Calculated properties

[HSE06] Ba3CoRu2O9 (Cmcm): ε_inf = 5.47, optical index n = 2.34, birefringence = 0.188, sub-bandgap reflectance = 0.161, electronic part of the polarisability (α_el) = 29.2 Å³ per formula unit
[HSE06] Mg4VO5 (I4/m): ε_inf = 3.34, optical index n = 1.83, birefringence = 0.031, sub-bandgap reflectance = 0.086, electronic part of the polarisability (α_el) = 9.94 Å³ per formula unit
[HSE06] AgZn3(CO3)4 (C2): ε_inf = 4.21, optical index n = 2.05, birefringence = 0.510, sub-bandgap reflectance = 0.119, electronic part of the polarisability (α_el) = 25.1 Å³ per formula unit
[r²SCAN and HSE06] RbGdO2 (R-3m): ε_inf = 3.41, lattice contribution to the static dielectric constant = 12.8, optical index n = 1.85, birefringence = 0.112, sub-bandgap reflectance = 0.088, electronic part of the polarisability (α_el) = 7.53 Å³ per formula unit
[HSE06] Sr2Ge3O8 (C2/m): ε_inf = 3.28, optical index n = 1.81, birefringence = 0.077, sub-bandgap reflectance = 0.083, electronic part of the polarisability (α_el) = 16.9 Å³ per formula unit
[r2SCAN] NaTm(SO4)2 (P2_1/m): ε_inf = 2.59, lattice contribution to the static dielectric constant = 4.58, optical index n = 1.61, birefringence = 0.061, sub-bandgap reflectance = 0.054, electronic part of the polarisability (α_el) = 12.3 Å³ per formula unit
[PBEsol+U] GaV3O8 (Cm) (remark: has imaginary modes): ε_inf = 8.45, optical index n = 2.91, birefringence = 0.443, sub-bandgap reflectance = 0.238, electronic part of the polarisability (α_el) = 23.2 Å³ per formula unit, highest infrared-active longitudinal optical mode frequency = 969 1/cm
[r2SCAN] LaAu3Sc4O12 (Im-3): ε_inf = 5.68, lattice contribution to the static dielectric constant = 13.1, optical index n = 2.38, birefringence = 0.000, sub-bandgap reflectance = 0.167, electronic part of the polarisability (α_el) = 35.1 Å³ per formula unit
[r2SCAN] Sc4C3 (I-43d): ε_inf = 16.2, lattice contribution to the static dielectric constant = 35.8, optical index n = 4.03, birefringence = 0.000, sub-bandgap reflectance = 0.363, electronic part of the polarisability (α_el) = 18.6 Å³ per formula unit
[r2SCAN] La3As5O12 (I-43m) (remark: has imaginary modes): ε_inf = 4.15, optical index n = 2.04, birefringence = 0.000, sub-bandgap reflectance = 0.117, electronic part of the polarisability (α_el) = 40.0 Å³ per formula unit, highest infrared-active longitudinal optical mode frequency = 762 1/cm
[HSE06] NiV2Te2O10 (P-1): ε_inf = 5.26, optical index n = 2.29, birefringence = 0.282, sub-bandgap reflectance = 0.154, electronic part of the polarisability (α_el) = 25.0 Å³ per formula unit
[PBE+D3] wurtzite ZnS (P63mc): ε_inf = 5.85; vs observed: ZnS (cubic, F-43m): electronic permittivity 5.13
[HSE06] Ba2GeS4 (P2_1/m): ε_inf = 4.57, optical index n = 2.14, birefringence = 0.043, sub-bandgap reflectance = 0.131, electronic part of the polarisability (α_el) = 24.8 Å³ per formula unit
[r2SCAN] double perovskite Sr2ZnWO6 (P2_1/c): ε_inf = 4.40, lattice contribution to the static dielectric constant = 23.8, optical index n = 2.10, birefringence = 0.008, sub-bandgap reflectance = 0.125, electronic part of the polarisability (α_el) = 15.8 Å³ per formula unit
[HSE06] brownmillerite Sr2Fe2O5 (Pbcm): ε_inf = 4.37, optical index n = 2.09, birefringence = 0.074, sub-bandgap reflectance = 0.125, electronic part of the polarisability (α_el) = 15.5 Å³ per formula unit
[HSE06] K3Sb(NO3)3F3 (Cmc21): ε_inf = 2.28, optical index n = 1.51, birefringence = 0.105, sub-bandgap reflectance = 0.041, electronic part of the polarisability (α_el) = 20.3 Å³ per formula unit
[PBEsol+U] Ba2InIrO6 (C2/m) (remark: has imaginary modes): ε_inf = 9.90, optical index n = 3.15, birefringence = 0.660, sub-bandgap reflectance = 0.268, electronic part of the polarisability (α_el) = 25.4 Å³ per formula unit, highest infrared-active longitudinal optical mode frequency = 694 1/cm
[HSE06] Rb2TeSe4 (C2/m): ε_inf = 6.75, optical index n = 2.60, birefringence = 0.645, sub-bandgap reflectance = 0.197, electronic part of the polarisability (α_el) = 35.0 Å³ per formula unit
[HSE06] SrAl12O19 (P6_3mc): ε_inf = 3.05, optical index n = 1.75, birefringence = 0.006, sub-bandgap reflectance = 0.074, electronic part of the polarisability (α_el) = 28.6 Å³ per formula unit; vs observed: SrAl12O19 (P63/mmc): refractive index 1.694 (at 589 nm, along c)
[HSE06] CoFeO(PO4) (Pnma): ε_inf = 3.85, optical index n = 1.96, birefringence = 0.191, sub-bandgap reflectance = 0.105, electronic part of the polarisability (α_el) = 10.2 Å³ per formula unit
[HSE06] CaAg2TiF8 (P2/m): ε_inf = 2.45, optical index n = 1.57, birefringence = 0.079, sub-bandgap reflectance = 0.049, electronic part of the polarisability (α_el) = 14.1 Å³ per formula unit
[r2SCAN] Ho3ScO6 (R-3): ε_inf = 3.87, lattice contribution to the static dielectric constant = 8.80, optical index n = 1.97, birefringence = 0.020, sub-bandgap reflectance = 0.106, electronic part of the polarisability (α_el) = 16.1 Å³ per formula unit
[BLYP] cubic double perovskite Sr2AlNbO6: ε_inf = 4.49
[HSE06] SrSnGeO5 (C2/c): ε_inf = 3.32, optical index n = 1.82, birefringence = 0.051, sub-bandgap reflectance = 0.085, electronic part of the polarisability (α_el) = 11.3 Å³ per formula unit
[r2SCAN] YTa3O9 (P2_1/m) (remark: has imaginary modes): ε_inf = 4.85, optical index n = 2.20, birefringence = 0.105, sub-bandgap reflectance = 0.141, electronic part of the polarisability (α_el) = 21.6 Å³ per formula unit, highest infrared-active longitudinal optical mode frequency = 945 1/cm
[r²SCAN+U and PBEsol+U] WMo2O6 (P4_2/mnm): ε_inf = 6.76, lattice contribution to the static dielectric constant = 11.2, optical index n = 2.60, birefringence = 0.058, sub-bandgap reflectance = 0.198, electronic part of the polarisability (α_el) = 16.8 Å³ per formula unit
[HSE06] Cs3FeBr5 (I4/mcm): ε_inf = 2.88, optical index n = 1.70, birefringence = 0.019, sub-bandgap reflectance = 0.067, electronic part of the polarisability (α_el) = 31.5 Å³ per formula unit
[r2SCAN] Mg2CdZn2Te5 (C2): ε_inf = 6.44
[r²SCAN and r²SCAN+rVV10] RbAuTe (Pmma): ε_inf = 6.19, lattice contribution to the static dielectric constant = 2.77, optical index n = 2.49, birefringence = 1.075, sub-bandgap reflectance = 0.182, electronic part of the polarisability (α_el) = 16.1 Å³ per formula unit
[r²SCAN and PBEsol+U] UFe4P12 (Im-3): ε_inf = 21.2, lattice contribution to the static dielectric constant = 13.2, optical index n = 4.60, birefringence = 0.000, sub-bandgap reflectance = 0.413, electronic part of the polarisability (α_el) = 48.3 Å³ per formula unit; vs observed: electronic permittivity 17 (filled skutterudite, cubic, single crystal, infrared reflectance with Kramers-Kronig analysis)
[r2SCAN] NbOF3 (P2_12_12_1): ε_inf = 3.09, lattice contribution to the static dielectric constant = 7.63, optical index n = 1.76, birefringence = 0.175, sub-bandgap reflectance = 0.075, electronic part of the polarisability (α_el) = 6.52 Å³ per formula unit
[HSE06] Sr2MgSbAs (Cmc2_1): ε_inf = 7.94, optical index n = 2.82, birefringence = 0.044, sub-bandgap reflectance = 0.227, electronic part of the polarisability (α_el) = 26.0 Å³ per formula unit